WHfC$_{2}$ (P$\bar{6}$m2, #187) by DFT (r2SCAN) => phonon-limited basal-plane resistivity at room temperature 55.20 μΩ cm, c-axis ρ$_{e}$-ph at room temperature 140.2 μΩ cm, dimensionless electron–phonon coupling λ$_{el}$-ph 1.072, average distance an electron travels between collisions at room temperature 1.881 nm
Pd$_{2}$In$_{3}$ (P$\bar{3}$m1, #164) by DFT (PBEsol) => phonon-limited basal-plane resistivity at room temperature 8.067 μΩ cm, c-axis ρ$_{e}$-ph at room temperature 12.43 μΩ cm, dimensionless electron–phonon coupling λ$_{el}$-ph 0.238, average distance an electron travels between collisions at room temperature 16.66 nm
hexagonal NbB$_{2}$ by DFT (r2SCAN) => phonon-limited basal-plane resistivity at room temperature 9.846 μΩ cm, c-axis ρ$_{e}$-ph at room temperature 9.796 μΩ cm, dimensionless electron–phonon coupling λ$_{el}$-ph 0.800, average distance an electron travels between collisions at room temperature 6.716 nm [measured: resistivity = 12 μΩ cm (293 K), resistivity = 32 μΩ cm (300 K), electron–phonon coupling constant = 0.36 (polycrystal, by McMillan's formula, McMillan formula from calorimetric Tc and Debye temperature)]
SrIn$_{2}$ (P6$_{3}$/mmc, #194) by DFT (PBEsol) (remark: doubtful) => phonon-limited basal-plane resistivity at room temperature 27.13 μΩ cm, c-axis ρ$_{e}$-ph at room temperature 63.74 μΩ cm, dimensionless electron–phonon coupling λ$_{el}$-ph 0.123, average distance an electron travels between collisions at room temperature 22.98 nm
Ti$_{2}$Ga (P6$_{3}$/mmc, #194), -4.5% biaxial strain parallel to (0001) by DFT (PBEsol) => phonon-limited basal-plane resistivity at room temperature 53.27 μΩ cm, c-axis ρ$_{e}$-ph at room temperature 36.90 μΩ cm, dimensionless electron–phonon coupling λ$_{el}$-ph 0.456, average distance an electron travels between collisions at room temperature 2.816 nm
hcp Mg by DFT (r2SCAN) => phonon-limited basal-plane resistivity at room temperature 4.316 μΩ cm, c-axis ρ$_{e}$-ph at room temperature 3.724 μΩ cm, dimensionless electron–phonon coupling λ$_{el}$-ph 0.226, average distance an electron travels between collisions at room temperature 27.14 nm [measured: resistivity = 4.48 μΩ cm (hcp, in the basal plane, 298 K), resistivity = 3.9 μΩ cm (hcp, along c, 293 K), electron–phonon coupling constant = 0.35 (empirical, from tunnelling, Tc and specific heat)]
Y$_{2}$C (R$\bar{3}$m, #166) by DFT (r2SCAN) => phonon-limited basal-plane resistivity at room temperature 45.50 μΩ cm, c-axis ρ$_{e}$-ph at room temperature 161.0 μΩ cm, dimensionless electron–phonon coupling λ$_{el}$-ph 0.278, average distance an electron travels between collisions at room temperature 4.097 nm [measured: resistivity = 446 μΩ cm (293 K)]
ordered Ta$_{0.5}$Nb$_{0.5}$P (P$\bar{6}$m2, #187) by DFT (PBEsol) (remark: doubtful) => phonon-limited basal-plane resistivity at room temperature 27.08 μΩ cm, c-axis ρ$_{e}$-ph at room temperature 12.47 μΩ cm, dimensionless electron–phonon coupling λ$_{el}$-ph 0.080, average distance an electron travels between collisions at room temperature 25.76 nm
RhAl (P3m1, #156) by DFT (PBEsol) => phonon-limited basal-plane resistivity at room temperature 8.904 μΩ cm, c-axis ρ$_{e}$-ph at room temperature 29.33 μΩ cm, dimensionless electron–phonon coupling λ$_{el}$-ph 0.363, average distance an electron travels between collisions at room temperature 7.460 nm
TaNbCN (P3m1, #156) by DFT (r2SCAN) => phonon-limited basal-plane resistivity at room temperature 40.70 μΩ cm, c-axis ρ$_{e}$-ph at room temperature 61.59 μΩ cm, dimensionless electron–phonon coupling λ$_{el}$-ph 0.823, average distance an electron travels between collisions at room temperature 2.388 nm
hcp Zn, at 5 gigapascals by DFT (r2SCAN) => phonon-limited basal-plane resistivity at room temperature 4.795 μΩ cm, c-axis ρ$_{e}$-ph at room temperature 5.258 μΩ cm, dimensionless electron–phonon coupling λ$_{el}$-ph 0.361, average distance an electron travels between collisions at room temperature 20.70 nm [measured: Zn (P63/mmc) at ambient pressure: electron–phonon coupling constant = 0.37; Zn (hexagonal, P63/mmc) at ambient pressure: resistivity = 5.9 μΩ cm (single crystal, in the basal plane, 298 K), resistivity = 6.1 μΩ cm (single crystal, along c, 298 K)]
AgAu (P3m1, #156) by DFT (r2SCAN) => phonon-limited basal-plane resistivity at room temperature 2.547 μΩ cm, c-axis ρ$_{e}$-ph at room temperature 4.381 μΩ cm, dimensionless electron–phonon coupling λ$_{el}$-ph 0.203, average distance an electron travels between collisions at room temperature 32.02 nm
beta-Sn (I4$_{1}$/amd, #141), at 6 gigapascals by DFT (PBEsol) => phonon-limited basal-plane resistivity at room temperature 5.793 μΩ cm, c-axis ρ$_{e}$-ph at room temperature 8.710 μΩ cm, dimensionless electron–phonon coupling λ$_{el}$-ph 0.568, average distance an electron travels between collisions at room temperature 13.48 nm [measured: Sn (I41/amd) at ambient pressure: resistivity = 13.1 μΩ cm (single crystal, along c, at standard temperature), electron–phonon coupling constant = 0.72 (tunnelling); Sn (β, I41/amd) at ambient pressure: resistivity = 9.9 μΩ cm (single crystal, in the basal plane, 298 K)]
HfMoCO (P3m1, #156), in the HfMoCN lattice by DFT (r2SCAN) => phonon-limited basal-plane resistivity at room temperature 57.44 μΩ cm, c-axis ρ$_{e}$-ph at room temperature 662.1 μΩ cm, average distance an electron travels between collisions at room temperature 3.613 nm
ScAuGe (P6$_{3}$mc, #186) by DFT (PBEsol) (remark: doubtful) => phonon-limited basal-plane resistivity at room temperature 41.80 μΩ cm, c-axis ρ$_{e}$-ph at room temperature 121.5 μΩ cm, dimensionless electron–phonon coupling λ$_{el}$-ph 0.282, average distance an electron travels between collisions at room temperature 48.29 nm [measured: resistivity = 60 μΩ cm (polycrystal, 300 K)]
hexagonal TiB$_{2}$ by DFT (PBEsol) => phonon-limited basal-plane resistivity at room temperature 5.989 μΩ cm, c-axis ρ$_{e}$-ph at room temperature 7.553 μΩ cm, dimensionless electron–phonon coupling λ$_{el}$-ph 0.113, average distance an electron travels between collisions at room temperature 41.32 nm [measured: resistivity = 9 μΩ cm (298 K), resistivity = 6.5 μΩ cm (single crystal, along c, 293 K)]
InBNSb (R3m, #160) by DFT (PBEsol) (remark: doubtful) => phonon-limited basal-plane resistivity at room temperature 34.06 μΩ cm, c-axis ρ$_{e}$-ph at room temperature 64.76 μΩ cm, dimensionless electron–phonon coupling λ$_{el}$-ph 0.280, average distance an electron travels between collisions at room temperature 15.11 nm
TaWC$_{2}$ (P$\bar{6}$m2, #187) by DFT (PBEsol) => phonon-limited basal-plane resistivity at room temperature 22.02 μΩ cm, c-axis ρ$_{e}$-ph at room temperature 148.3 μΩ cm, dimensionless electron–phonon coupling λ$_{el}$-ph 0.552, average distance an electron travels between collisions at room temperature 4.808 nm
Mo (Im$\bar{3}$m, #229), ε$_{biax}$ = +1.6% in the (001) plane, all other strains zero by DFT (r2SCAN) => phonon-limited basal-plane resistivity at room temperature 6.226 μΩ cm, c-axis ρ$_{e}$-ph at room temperature 6.145 μΩ cm, dimensionless electron–phonon coupling λ$_{el}$-ph 0.442, average distance an electron travels between collisions at room temperature 12.17 nm [measured: unstrained Mo (Im-3m): resistivity = 5.2 μΩ cm (293 K); unstrained Mo (bcc, Im-3m): resistivity = 5.3 μΩ cm (bulk), electron–phonon coupling constant = 0.41 (by McMillan's formula, from McMillan equation with mu* = 0.13)]
WHfN$_{2}$ (P$\bar{6}$m2, #187), in the WMoN$_{2}$ lattice by DFT (PBEsol) => phonon-limited basal-plane resistivity at room temperature 14.85 μΩ cm, c-axis ρ$_{e}$-ph at room temperature 132.5 μΩ cm, dimensionless electron–phonon coupling λ$_{el}$-ph 0.155, average distance an electron travels between collisions at room temperature 16.43 nm
TaMo$_{3}$ (P4/mmm, #123) by DFT (PBEsol) => phonon-limited basal-plane resistivity at room temperature 4.380 μΩ cm, c-axis ρ$_{e}$-ph at room temperature 4.408 μΩ cm, dimensionless electron–phonon coupling λ$_{el}$-ph 0.259, average distance an electron travels between collisions at room temperature 18.54 nm
C15 ZrMo2 (Fd-3m), +2.4% biaxial strain in the (001) plane by DFT (r2SCAN) => phonon-limited basal-plane resistivity at room temperature 13.97 μΩ cm, c-axis ρ$_{e}$-ph at room temperature 14.24 μΩ cm, dimensionless electron–phonon coupling λ$_{el}$-ph 0.297, average distance an electron travels between collisions at room temperature 9.480 nm
PtCoO2 (R-3m), +3% biaxial strain in the (0001) plane by DFT (PBEsol) => phonon-limited basal-plane resistivity at room temperature 2.920 μΩ cm, c-axis ρ$_{e}$-ph at room temperature 33790 μΩ cm, dimensionless electron–phonon coupling λ$_{el}$-ph 0.073, average distance an electron travels between collisions at room temperature 48.64 nm [measured: unstrained PtCoO2 (R-3m): resistivity = 1.82 μΩ cm (in the basal plane, 295 K, ion-beam-patterned bars); unstrained PtCoO2 (delafossite 3R, R-3m): resistivity = 1.8 μΩ cm (single crystal, in the basal plane, 295 K, electrical transport)]
MoH$_{2}$ (I4/mmm, #139), in the TiH$_{2}$ lattice by DFT (PBEsol) => phonon-limited basal-plane resistivity at room temperature 21.66 μΩ cm, c-axis ρ$_{e}$-ph at room temperature 25.48 μΩ cm, dimensionless electron–phonon coupling λ$_{el}$-ph 0.989, average distance an electron travels between collisions at room temperature 2.615 nm
YSi$_{2}$ (R$\bar{3}$m, #166), in the CaSi$_{2}$ lattice by DFT (PBEsol) => phonon-limited basal-plane resistivity at room temperature 14.31 μΩ cm, c-axis ρ$_{e}$-ph at room temperature 29.32 μΩ cm, dimensionless electron–phonon coupling λ$_{el}$-ph 0.251, average distance an electron travels between collisions at room temperature 10.11 nm [measured: unstrained YSi2 (phase not stated): resistivity = 69 μΩ cm (298 K)]
HfAl$_{2}$ (I4/mmm, #139) by DFT (PBEsol) => phonon-limited basal-plane resistivity at room temperature 15.06 μΩ cm, c-axis ρ$_{e}$-ph at room temperature 24.73 μΩ cm, dimensionless electron–phonon coupling λ$_{el}$-ph 0.424, average distance an electron travels between collisions at room temperature 7.945 nm
omega-Ti by DFT (PBEsol) => phonon-limited basal-plane resistivity at room temperature 51.07 μΩ cm, c-axis ρ$_{e}$-ph at room temperature 50.26 μΩ cm, dimensionless electron–phonon coupling λ$_{el}$-ph 0.470, average distance an electron travels between collisions at room temperature 3.213 nm [measured: Ti (P63/mmc): resistivity = 45.35 μΩ cm (single crystal, in the basal plane, 273 K), resistivity = 48 μΩ cm (single crystal, along c, 273 K), electron–phonon coupling constant = 0.38 (empirical, from tunnelling, Tc and specific heat)]
Ta$_{2}$VCN$_{2}$ (P3m1, #156), in the Ta$_{2}$NbCN$_{2}$ lattice by DFT (PBEsol) => phonon-limited basal-plane resistivity at room temperature 21.50 μΩ cm, c-axis ρ$_{e}$-ph at room temperature 262.9 μΩ cm, dimensionless electron–phonon coupling λ$_{el}$-ph 0.340, average distance an electron travels between collisions at room temperature 4.436 nm
Hf$_{2}$Ge (I4/mcm, #140), +0.75% biaxial strain parallel to (001) by DFT (PBEsol) => phonon-limited basal-plane resistivity at room temperature 37.84 μΩ cm, c-axis ρ$_{e}$-ph at room temperature 13.97 μΩ cm, dimensionless electron–phonon coupling λ$_{el}$-ph 0.287, average distance an electron travels between collisions at room temperature 8.799 nm [measured: unstrained Hf2Ge (I4/mcm): resistivity = 40 μΩ cm (polycrystal, 293 K, four-probe)]
NbRh (P4/mmm) by DFT (PBEsol) (remark: doubtful) => phonon-limited basal-plane resistivity at room temperature 15.70 μΩ cm, c-axis ρ$_{e}$-ph at room temperature 14.29 μΩ cm, dimensionless electron–phonon coupling λ$_{el}$-ph 0.892, average distance an electron travels between collisions at room temperature 4.893 nm
hR3-CaSi$_{2}$ by DFT (PBEsol) => phonon-limited basal-plane resistivity at room temperature 40.08 μΩ cm, c-axis ρ$_{e}$-ph at room temperature 27.68 μΩ cm, dimensionless electron–phonon coupling λ$_{el}$-ph 0.166, average distance an electron travels between collisions at room temperature 13.28 nm [measured: resistivity = 33.2 μΩ cm (3-layer polytype, polycrystal, 273 K)]
TaReMoP$_{3}$ (P$\bar{6}$, #174) by DFT (r2SCAN) => phonon-limited basal-plane resistivity at room temperature 62.08 μΩ cm, c-axis ρ$_{e}$-ph at room temperature 23.91 μΩ cm, average distance an electron travels between collisions at room temperature 7.439 nm